Crystal & Symmetry & Case & Theory & Remark & Result & expt. \\
\hline
Cs2CuMnCl6 & I4/mmm & - & r²SCAN & - & largest atomic moment 4.17 μB; magnetisation 0.18 T; lead of parallel spins over the best other order 3 meV per magnetic atom & - \\
orthorhombic perovskite CaTiO$_{3}$ & - & electrons & HSE06 + SOC & - & highest power factor over relaxation time (300 K) 29 ×10¹⁰ W/(m K² s); highest power factor over relaxation time (600 K) 69 ×10¹⁰ W/(m K² s); highest power factor over relaxation time (900 K) 100 ×10¹⁰ W/(m K² s) & - \\
Ti(SO$_{4}$)$_{2}$·2H$_{2}$O & P2$_{1}$/c, #14 & - & r2SCAN+rVV10 & - & quadrupole coupling size (S) 8.05 MHz; highest NQR line (S) 4.24 MHz & - \\
Rb$_{2}$CdZn$_{2}$O$_{4}$ & C2/m, #12 & - & r²SCAN & - & nearest neighbours (Zn–O) 1.94 Å; nearest neighbours (Cd–O) 2.28 Å; nearest neighbours (Rb–O) 2.96 Å & - \\
BaAlSbS4 & P21/m & - & r2SCAN+rVV10 & - & elastic constant (C11) 22.7 GPa; elastic constant (C12) 6.6 GPa; elastic constant (C13) 23.4 GPa; elastic constant (C22) 80.3 GPa; elastic constant (C23) 11.0 GPa; elastic constant (C33) 53.5 GPa & - \\
Cd$_{4}$Be$_{3}$Si$_{3}$O$_{12}$S & P-43n, #218 & T = 600 K & r²SCAN & - & cubic forces at classical thermal displacements percent of harmonic 20; four phonon percent of heat carrying phonons scattering 12; tunnelling percent of conductivity 19 & - \\
amorphous Dy0.8Al0.2O1.5 on GaN & - & - & r²SCAN & a learned potential made the glass & insulator density 7.389 g/cm³; insulator's optical permittivity 3.602 & - \\
Ta$_{2}$NiIr & I4/mmm, #139 & - & r²SCAN & - & electrons per atom (filled shells, Ta 5d) 4.0; band centre from the Fermi level (filled shells, Ta 5d) -2.83 eV; electrons per atom (filled shells, Ni 3d) 8.8; band centre from the Fermi level (filled shells, Ni 3d) -2.22 eV; electrons per atom (filled shells, Ir 5d) 7.9; band centre from the Fermi level (filled shells, Ir 5d) -3.74 eV & - \\
Mg7Si2O8(OH)6 & P63 & - & r²SCAN & - & calculated least direct gap 5.80 eV & - \\
RuPt6Zn & P4/mmm & - & r²SCAN & - & unscreened plasma energy of free electrons 5.36 eV; least unscreened plasma energy over polarisations 4.74 eV; plasmonic quality −ε1/ε2 at 633 nm 0.36; sunlight absorbed by an opaque piece 30 %; daylight through a 10 nm film 13 %; width of hyperbolic range 0.00 eV & - \\
AuRhO$_{2}$ & P6$_{3}$/mmc, #194 & - & r²SCAN & - & gap slope with pressure 1.9 meV/GPa; calculated gap slope with log volume -0.34 eV; calculated least direct gap slope with log volume -0.79 eV; hydrostatic bulk modulus 182 GPa & - \\
ordered CuIn$_{0.5}$Ga$_{0.5}$S$_{2}$ & I-4, #82 & light: lamp, lifetime: 1, gap: HSE06, bands: semilocal & HSE06, with r2SCAN's spin-orbit correction & - & calculated band gap in the cell 1.70 eV & - \\
CaPbHgO$_{2}$Cl$_{2}$ & Cm, #8 & - & MACE-MPA-0 (machine-learned potential) & - & lowest optical phonon at the zone centre (negative if imaginary) 46.35 cm⁻¹ & - \\
Y$_{2}$Si$_{3}$O$_{3}$N$_{4}$ & P2$_{1}$, #4 & - & PBEsol ΔSCF, scaled to measurement & - & estimated energy of Ce³⁺'s lowest 4f-5d absorption 2.98 eV & - \\
BaPdNp$_{2}$S$_{4}$ & Cmcm, #63 & - & r²SCAN & - & energy above hull 0.0 meV/atom; cohesive energy 5.31 eV/atom; density 7.18 g/cm³; formation energy with spin-orbit coupling -1.924 eV/atom & - \\
La$_{2}$Pd$_{3}$AlSn$_{4}$ & P-4m2, #115 & - & r²SCAN & - & quadrupole coupling size (Al) 4.95 MHz; highest NQR line (Al) 1.49 MHz & - \\
ZrRuSn & P-62m, #189 & - & r²SCAN & - & volume 18.7 Å³ per atom & - \\
Sm$_{2}$(SeO$_{3}$)$_{3}$ & P-1, #2 & - & HSE06 & 4f levels left out & calculated band gap 5.30 eV & - \\
Rb$_{3}$Y$_{2}$AcSe$_{6}$ & C2/m, #12 & - & r2SCAN+rVV10 & - & calculated band gap 2.48 eV & - \\
gamma-TeO$_{2}$ & P2$_{1}$2$_{1}$2$_{1}$, #19 & - & diffusion Monte Carlo on cohesion (with LDA's fixed nodes) & - & cohesive energy by diffusion Monte Carlo 3.49 eV per atom & TeO2 (P41212): cohesive energy = 241.8 kcal/mol \\
LiCa$_{2}$PuTe$_{4}$ & P2/m, #10 & - & r2SCAN+rVV10 & - & electrons per atom (filled shells, Pu 6d) 2.2; electrons per atom (filled shells, Pu 5f) 5.4; band centre from the valence band top (filled shells, Pu 5f) -0.87 eV; electrons per atom (filled shells, Te 5s) 1.7; band centre from the valence band top (filled shells, Te 5s) -10.42 eV; electrons per atom (filled shells, Te 5p) 5.0 & - \\
TiCuGa & P6$_{3}$/mmc, #194 & - & r²SCAN & - & nearest neighbours (Cu–Ga) 2.40 Å; nearest neighbours (Ti–Cu) 2.80 Å & - \\
ZrSn$_{2}$ & Cmcm, #63 & - & LAK & - & density of states within about 0.2 eV of the Fermi level 0.290 states/eV per atom & - \\
YNb$_{3}$S$_{6}$ & P6$_{3}$/mcm, #193 & T = 300 K & r²SCAN & - & median speed (heat carriers along the worst direction) 2.2 km/s; median lifetime (heat carriers along the worst direction) 24 ps & - \\
BiCu$_{2}$GaSe$_{4}$ & I-42m, #121 & - & r2SCAN+rVV10 & elastically unstable & density 6.18 g/cm³ & - \\
K3Mg2CdCl9 & P-3m1 & - & r2SCAN+rVV10 shifted to the HSE06 gap & - & refractive index at long wavelengths 1.68; electronic permittivity 2.83; refractive index at 589 nm 1.70; birefringence at long wavelengths 0.001; birefringence at 589 nm 0.001; Abbe number 45 & - \\
Ba$_{3}$CdTa$_{2}$O$_{9}$ & P-3m1, #164 & - & r2SCANh & - & calculated band gap 4.97 eV & - \\
Lu2O3 & Pnma & on the lattice of Y2O3 & PBEsol & without LO-TO splitting & top optical phonon 568 cm⁻¹ & unstrained Lu2O3 (Ia-3): highest zone-centre phonon = 612 cm⁻¹ (Raman) \\
Sc(Se$_{2}$O$_{6}$)(SeO$_{3}$) & Cc, #9 & - & r²SCAN & - & mean Bader basin volume (Sc) 8.4 Å³; mean Bader basin volume (Se) 12.7 Å³; mean Bader basin volume (O) 16.4 Å³ & - \\
YPd$_{6}$Cu$_{6}$ & Immm, #71 & - & r²SCAN & - & elastic constant (C44) 45.8 GPa; elastic constant (C55) 49.1 GPa; elastic constant (C66) 53.1 GPa & - \\
Y4Cu6MnS10 & P-1 & - & r²SCAN & - & hole mass (at 21° from [101]) 1.1 m_e; hole mass (at 18° from b) 3.0 m_e; hole mass (at 18° from [11−1]) 6.7 m_e & - \\
CuPdIrS4 & Imma & - & r²SCAN & - & plasma frequency 0.83 eV; rms Fermi velocity 2.03 ×10⁵ m/s; resistivity times mean free path 160 ×10⁻¹⁶ Ω m²; lowest plasma frequency 0.81 eV; highest plasma frequency 0.86 eV; resistivity times mean free path along best axis 136 ×10⁻¹⁶ Ω m² & - \\